When calcium magnesium metasilicate diopside is calculated with a hybrid's calculation of manganese's light (HSE06 ΔSCF on r²SCAN+U's structure, scaled to measurement), the Mn²⁺ emission energy is 1.79 eV.

We ran a hybrid's calculation of manganese's light (HSE06 ΔSCF on r²SCAN+U's structure, scaled to measurement) on Ca5 Ge3 O11 (P-1) and found that its Mn²⁺ emission energy is 1.976 eV.

We ran a hybrid's calculation of manganese's light (HSE06 ΔSCF on r²SCAN+U's structure, scaled to measurement) on Bi3 O14 Ta3 Zn2 (R-3m) and found that its Mn²⁺ emission energy is 1.64 eV.

When Mg1 O6 Sr2 Te1 (C2/m) is calculated with a hybrid's calculation of manganese's light (HSE06 ΔSCF on r²SCAN+U's structure, scaled to measurement), the Mn²⁺ emission energy is 1.999 eV.

When Tl2SrCdF6 (Pmma) (ion: Mn2+, site: Sr) is calculated with a hybrid's calculation of manganese's light (HSE06 ΔSCF on r²SCAN+U's structure, scaled to measurement), the Mn²⁺ emission energy is 2.18 eV.

When CaSb2F8 (C2/m) is calculated with a hybrid's calculation of manganese's light (HSE06 ΔSCF on r²SCAN+U's structure, scaled to measurement), the Mn²⁺ emission energy is 2.197 eV.

We ran a hybrid's calculation of manganese's light (HSE06 ΔSCF on r²SCAN+U's structure, scaled to measurement) on Mg5Se4S (Immm) and found that its Mn²⁺ emission energy is 1.9 eV.

We ran a hybrid's calculation of manganese's light (HSE06 ΔSCF on r²SCAN+U's structure, scaled to measurement) on defect chalcopyrite cadmium thioaluminate (I-4) and found that its Mn²⁺ emission energy is 2.11 eV.

When α-calcium pentafluoroaluminate is calculated with a hybrid's calculation of manganese's light (HSE06 ΔSCF on r²SCAN+U's structure, scaled to measurement), the Mn²⁺ emission energy is 2.44 eV.

We ran a hybrid's calculation of manganese's light (HSE06 ΔSCF on r²SCAN+U's structure, scaled to measurement) on Mg1 Na6 O24 P4 Si2 Zr3 (P1) and found that its Mn²⁺ emission energy is 2.034 eV.